{"formula": "CdZn4Se2Te3", "sg": "No. 160", "xc": "HSE", "calculated direct band gap [eV]": 1.525}
{"formula": "HfZr2S3Se3", "sg": "No. 156", "case": "at the lattice parameters of TiZr2S3Se3", "xc": "HSE", "calculated direct band gap [eV]": 1.961}
{"formula": "VSe2H", "case": "two-dimensional (2D) nanosheet, 2L, θ = 180°, Se atop H", "xc": "HSE06+D3", "calculated direct band gap [eV]": 2.612, "interlayer binding energy E_b of the two sheets [J/m²]": 0.309}
{"formula": "MgZn4SSe4", "sg": "No. 119", "case": "-2% [001] uniaxial strain", "xc": "HSE", "calculated direct band gap [eV]": 2.674, "strain energy per atom [meV/atom]": 1.345, "uniaxial stress (tension positive) [GPa]": -0.908}
{"formula": "gallium selenide (GaSe)", "sg": "No. 194", "case": "at the lattice parameters of GaS", "xc": "GW (G0W0 from r²SCAN)", "calculated direct band gap [eV]": 3.070, "experimental value": "unstrained GaSe (P63/mmc): smallest direct gap 1.97 eV (powder, diffuse reflectance)"}
{"formula": "B2NP", "sg": "No. 115", "case": "-1% (001) biaxial strain", "xc": "AK13", "calculated direct band gap [eV]": 1.303}
{"formula": "Ba3MgTa2S9", "sg": "P-3m1", "xc": "r²SCANh", "calculated direct band gap [eV]": 1.458}
{"formula": "C4H12CdI2N4O4", "sg": "Fdd2", "xc": "HSE06+D3(BJ)", "calculated direct band gap [eV]": 4.817}
{"formula": "Pb5SnSe6", "sg": "P-3m1", "case": "+2% biaxial strain in the (11-20) plane", "xc": "LAK", "calculated direct band gap [eV]": 0.805}
{"formula": "zinc-blende beryllium sulfide", "xc": "HSE", "calculated direct band gap [eV]": 6.835}
{"formula": "Mg2Sn2Se3Te", "sg": "No. 8", "case": "-2% (100) biaxial strain", "xc": "CAM-B3LYP", "calculated direct band gap [eV]": 3.067}
{"formula": "W2S3Te", "sg": "P2/m", "case": "sheet, 2 layers", "xc": "r²SCAN+D3(BJ)", "calculated direct band gap [eV]": 1.545}
{"formula": "Hf2CN4", "sg": "P-3m1", "xc": "TPSS", "calculated direct band gap [eV]": 2.763}
{"formula": "CuAu-ordered GaAlN2", "sg": "P-4m2", "case": "at 4 GPa", "xc": "HSE06@PBE", "calculated direct band gap [eV]": 4.357}
{"formula": "Sn3S4Se2", "sg": "C2/m", "case": "-4.5% uniaxial strain along [010], other dimensions held", "xc": "rVV10", "calculated direct band gap [eV]": 0.877}
{"formula": "LaVO4", "sg": "I41/a", "case": "at 1.5 GPa", "xc": "HSE", "calculated direct band gap [eV]": 4.814}
{"formula": "monoclinic scandium oxyfluoride", "case": "ε_biax = +2% in the (001) plane, all other strains zero", "xc": "GLLB-SC", "calculated direct band gap [eV]": 7.594}
{"formula": "celestine (strontium sulfate)", "case": "(001)-oriented surface, film thickness 3.4 Å", "xc": "HSEsol", "calculated direct band gap [eV]": 6.113}
{"formula": "SnPt4S10", "sg": "No. 12", "case": "pressure: 3 GPa", "xc": "r²SCAN+D3(BJ)", "calculated direct band gap [eV]": 0.870}
{"formula": "Ga2AlN3", "sg": "No. 44", "xc": "HSE", "calculated direct band gap [eV]": 3.773, "experimental value": "Ga2AlN3 (alloy, P63mc): band gap 4.09 eV (film, photoluminescence peak)"}
{"formula": "BaSr2CdTe4", "sg": "No. 10", "xc": "B1WC", "calculated direct band gap [eV]": 1.464}
{"formula": "Mg2ZnO3", "sg": "No. 71", "case": "pressure: 8 GPa", "xc": "r²SCAN", "calculated direct band gap [eV]": 4.721}
{"formula": "TiSi2C3", "sg": "No. 156", "xc": "HSE", "calculated direct band gap [eV]": 2.058}
{"formula": "Ba2CuAgCd2S5", "sg": "No. 8", "xc": "HSE", "calculated direct band gap [eV]": 2.047}
{"formula": "Ga3B3As4P2", "sg": "P3m1", "xc": "r²SCAN+D3(BJ)", "calculated direct band gap [eV]": 0.355}
{"formula": "In6TaVO8", "sg": "No. 25", "case": "+1.6% (001) biaxial strain", "xc": "HSE", "calculated direct band gap [eV]": 2.389, "strain energy per atom [meV/atom]": 1.607, "average in-plane stress (tensile positive) [GPa]": 0.867}
{"formula": "Ga6Se5S", "sg": "P3m1", "case": "at 6 GPa", "xc": "HISS", "calculated direct band gap [eV]": 2.429}
{"formula": "Sn5SSe2Te2", "sg": "No. 166", "xc": "SOGGA11-X", "remark": "doubtful", "calculated direct band gap [eV]": 0.818}
{"formula": "Pb2YNbO6", "sg": "No. 12", "case": "+2.4% (001) biaxial strain", "xc": "TM", "calculated direct band gap [eV]": 2.165}
{"formula": "strontium pyrovanadate (Sr2V2O7)", "sg": "No. 12", "xc": "sX-LDA", "calculated direct band gap [eV]": 5.088, "experimental value": "Sr2V2O7 (P-1): band gap 2.97 eV (powder, UV-visible absorption edge)"}
{"formula": "Cd4SSeTe2", "sg": "P-42m", "case": "+4.5% shear strain between [001] and [100]", "xc": "GLLB-SC", "calculated direct band gap [eV]": 1.121}
{"formula": "LaSc3O6", "sg": "R-3", "xc": "PBEsol0+SOC", "calculated direct band gap [eV]": 6.448}